Calculated properties

tetragonal NaAlH4
functional: r²SCAN
formation energy: -0.2 eV/atom
observed: formation enthalpy = -27 kcal/mol (298 K, crystalline)

RbBeAuS2 (space group Cmme)
functional: HSEsol
formation energy: -0.9 eV/atom

Tl2Mn3Se4 (space group Ibam, orthorhombic)
functional: r²SCAN
formation energy: -0.8 eV/atom

GaAlAsSb (space group Pm, monoclinic)
functional: GGA-PBEsol
formation energy: -0.2 eV/atom

Ac2O2(C4O4) (space group C2/m, monoclinic)
functional: r2SCAN+rVV10
formation energy: -2.0 eV/atom

Zr2B2C (space group R-3m, rhombohedral)
functional: r²SCAN
formation energy: -1.0 eV/atom

BaZr2Se4 (space group P21/m, monoclinic)
functional: r2SCAN+rVV10
formation energy: -1.8 eV/atom

SrV2O6 (space group C2/m)
functional: r²SCAN
formation energy: -2.8 eV/atom

MgScAu6 (space group P-6m2, hexagonal), 1 + 1 superlattice
functional: MACE-MPA-0 (machine-learned potential)
formation energy: -0.5 eV/atom

α-Bi2O2(SeO3)
functional: HSE
formation energy: -1.1 eV/atom
observed: formation enthalpy = -884.5 kJ/mol, or -1.146 eV/atom (298.15 K, determinations scatter widely, none recommended, decomposition vapour pressure)

Ba2AuScO6 (space group Fm-3m, cubic)
functional: r²SCAN
formation energy: -2.3 eV/atom

AcCmO3 (space group Pnma, orthorhombic)
functional: r²SCAN
formation energy: -3.5 eV/atom

EuB2O3F2 (space group P63cm, hexagonal)
functional: r2SCAN+rVV10
formation energy: -3.2 eV/atom

β″-MgAl3
functional: r²SCAN
formation energy: 0.0 eV/atom

In2TeSe2 (space group R3m, rhombohedral)
functional: r2SCAN+rVV10
formation energy: -0.6 eV/atom

Mn3Sb2 (space group P42/nmc, tetragonal)
functional: r²SCAN
formation energy: -0.1 eV/atom

CuMg2AlSe4 (space group Pmn21)
functional: r2SCAN+rVV10
formation energy: -1.1 eV/atom

Y5Pb3 (space group P63/mcm, hexagonal)
functional: GGA-PBE
formation energy: -0.6 eV/atom
observed: formation enthalpy = -519 kJ/mol (by direct synthesis calorimetry)

Bi4S5Te (space group C2/m, monoclinic)
functional: revTPSS
remark: doubtful: it includes the strain energy of another functional's geometry
formation energy: -0.3 eV/atom

TlAlTi2O6 (space group Immm, orthorhombic)
functional: r2SCAN+rVV10
formation energy: -3.0 eV/atom

Os3Sb2As4 (space group P21, monoclinic)
functional: r²SCAN
formation energy: -0.2 eV/atom

Ba5Cd4Zn6O15 (space group C2/m)
functional: r²SCAN
formation energy: -1.9 eV/atom

NH4CoCl3 (space group P63, hexagonal)
functional: r2SCAN+rVV10
formation energy: -0.8 eV/atom

BaSr3NiO5 (space group R3m, rhombohedral)
functional: r2SCAN+U
formation energy: -2.5 eV/atom